Computed values

With DFT (r2SCAN), we obtain for manganese scandium indium sulfide (MnScInS₄) (Imma) a rms displacement along one axis at 0 K (Mn) of 0.054 Å, a rms displacement along one axis at 0 K (Sc) of 0.049 Å, a rms displacement along one axis at 0 K (In) of 0.040 Å and a rms displacement along one axis at 0 K (S) of 0.053 Å. Calculations on Y₃Mg₂Pt₃In intermetallic (Amm2) with DFT (r2SCAN) yield a plasma frequency of 3.54 eV, a rms Fermi velocity of 3.90 ×10⁵ m/s, a resistivity times mean free path of 16.7 ×10⁻¹⁶ Ω m², a lowest plasma frequency of 2.43 eV, a highest plasma frequency of 4.88 eV and a resistivity times mean free path along best axis of 9.41 ×10⁻¹⁶ Ω m². Calculations on mobile holes (h⁺) in silver titanium fluoride (AgTiF₅) (Immm) with r²SCAN + spin-orbit coupling yield a Seebeck coefficient at 600 K (doping 1e+18 per cm³) of 822 μV/K, a Seebeck coefficient at 600 K (doping 1e+19 per cm³) of 624 μV/K, a Seebeck coefficient at 600 K (doping 1e+20 per cm³) of 426 μV/K and a Seebeck coefficient at 600 K (doping 1e+21 per cm³) of 227 μV/K. With DFT (r2SCAN), we obtain for Ta4Nb2C3As3 (C2/c) a volume of 14.3 Å³ per atom. Calculations on Ti₂Mn₄Al₃ intermetallic (P-3m1) with DFT (r2SCAN) yield a volume of 14.2 Å³ per atom. With a dielectric-dependent hybrid + spin-orbit coupling, we obtain for the BaSn₀.₇₅Ti₀.₂₅O₃/KTaO₃ interface on a (001) BaSn₀.₇₅Ti₀.₂₅O₃ substrate (remark: this method failed a lab check: barrier for electrons) an electron barrier from the first layer into the second of -0.305 eV. With r²SCAN+rVV10 with HSE06 band edges, we obtain for Ba₂MgWO₆(110) on top of InSb(110) a valence offset (film less substrate) of -3.29 eV and a conduction offset (film less substrate) of 0.91 eV. With DFT (r2SCAN), we obtain for bismuth scandium tantalum oxide (BiSc₂TaO₈) (Cmmm) an electronic permittivity of 5.31, an ionic permittivity of 23.3, a refractive index of 2.31, a birefringence of 0.363, a reflectance below the gap of 0.156 and an electronic polarisability of 20.9 Å³ per formula unit. With DFT (r2SCAN), we obtain for LaPd₂SbAs (P4/nmm) a resistivity times mean free path along worst axis of 57.1 ×10⁻¹⁶ Ω m². With revTPSS, we obtain for CuAl2-type diiron boride a volume of 8.7 Å³ per atom. Experimentally, it has a volume of 9.24 Å³/atom (diffraction). Calculations on MnPdAuZn intermetallic (I-4m2) with DFT (r2SCAN) yield a field gradient Vzz (Mn) of -1.60 ×10²¹ V/m², a field gradient's asymmetry (Mn) of 0.00, a quadrupole coupling size (Mn) of 12.8 MHz, a highest NQR line (Mn) of 3.83 MHz and a field gradient's asymmetry (Pd) of 0.00. Calculations on La2MgZn4Al3 (P-4m2) with DFT (r2SCAN) yield a calculated band gap of 0.00 eV. With r²SCAN+DMFT at 600 K with a fixed double counting, we obtain for titanium tantalum silicide (TiTaSi) (Fddd) a magnetic ions' share of the states at the poorer edge of the gap by DMFT, taken as 0 if there is no gap or a wide band sets it of 0.00 %. With r²SCAN+U+rVV10, we obtain for bismuth chromium oxide (BiCrO₄) (P2/c) a calculated band gap with spin-orbit coupling of 0.00 eV. Calculations on TaFe₄Ru intermetallic (F-43m) with DFT (r2SCAN) yield a sizes of spin moments (with spin-orbit coupling, Ta) of 0.47 μB, a sizes of spin moments (with spin-orbit coupling, Fe) of 2.69 μB, a sizes of spin moments (with spin-orbit coupling, Ru) of 1.35 μB and a net spin moment (with spin-orbit coupling) of 11.01 μB per formula unit. Calculations on a (010) slab of potassium indium telluride (K₃In₂Te₄) (P-1) with DFT (r2SCAN) yield a surface energy of 0.17 J/m². With DFT (r2SCAN), we obtain for cesium cadmium hafnium fluoride (CsCdHfF₇) (Cmcm) a volume of 16.6 Å³ per atom. Calculations on YThAl₆ intermetallic (P-6m2) with DFT (r2SCAN) yield a permittivity at 633 nm (ε1) of -3.6 and a permittivity at 633 nm (ε2) of 39. Calculations on RePCl₉ (P-1) with r²SCAN+rVV10 yield a mean electron mass of 24.00 electron masses. With r²SCAN+rVV10, we obtain for I41md NbAs(101) on Fm-3m PmPo(100) a work of separation of 2.00 J/m², a shortest distance across of 2.80 Å and a contact potential of 2.12 eV. Calculations on Zr(PO₄)F (C2/c) (absolute temperature 300 K) with DFT (r2SCAN) yield a median speed (heat carriers along the best direction) of 3.2 km/s and a median lifetime (heat carriers along the best direction) of 6.8 ps. With r²SCAN with HSE06 band edges, we obtain for a native O interstitial (Oᵢ) in orthorhombic barium indate (remark: further charges may be stable) a transition level above valence band (-1/-2) of 1.01 eV and a transition level below conduction band (-1/-2) of 1.18 eV. Calculations on palladium rhodium iridium sulfide (PdRhIrS₄) (Imma) with DFT (r2SCAN) yield a volume of 17.5 Å³ per atom. Calculations on hexagonal BN(0001) on top of RuAl₂(111) with r²SCAN+rVV10 with HSE06 band edges yield a valence offset (film less substrate) of -3.70 eV and a conduction offset (film less substrate) of 1.22 eV. Calculations on KAuS2 (Cmcm) with PBE0 yield a calculated band gap of 2.66 eV. With r²SCAN with HSE06 band edges, we obtain for Mg replacing Sc (MgSc) in yttrium scandium oxide (YSc₃O₆) (Ia-3) (under the most favorable growth conditions for the defect) a formation energy with Fermi level at valence band top (charge +1) of 0.96 eV, a formation energy with Fermi level at valence band top (charge 0) of 1.68 eV and a formation energy with Fermi level at valence band top (charge -1) of 2.75 eV. With DFT (r2SCAN), we obtain for Zr₂Ti₃Bi₂ intermetallic (C2/m) a sizes of spin moments (with spin-orbit coupling, Ti) of 1.04 μB. Calculations on palladium arsenide (Pd₂As) (Cmc2₁) with DFT (r2SCAN) yield a states at the Fermi level of 0.28 per eV per atom. With r²SCAN+SOC, we obtain for ScTiP2 (R-3m) a volume of 17.0 Å³ per atom. With DFT (r2SCAN), we obtain for hafnium manganese aluminum carbide (Hf₂Mn₄Al₃C₃) (C2/c) a nearest neighbours (Mn–C) of 1.98 Å, a nearest neighbours (Hf–C) of 2.25 Å and a nearest neighbours (Al–Al) of 2.59 Å. With r²SCAN+rVV10 with HSE06 band edges, we obtain for the PtSeTe/PdSe₂ vdW heterojunction (remark: this method failed a lab check: barrier for holes) a hole barrier from the lower sheet into the upper of -1.03 eV. With HSE06 + spin-orbit coupling, we obtain for conduction-band electrons in YInSeS (P-6m2) a Seebeck coefficient at 600 K (doping 1e+18 per cm³) of -629 μV/K, a Seebeck coefficient at 600 K (doping 1e+19 per cm³) of -434 μV/K, a Seebeck coefficient at 600 K (doping 1e+20 per cm³) of -258 μV/K and a Seebeck coefficient at 600 K (doping 1e+21 per cm³) of -110 μV/K.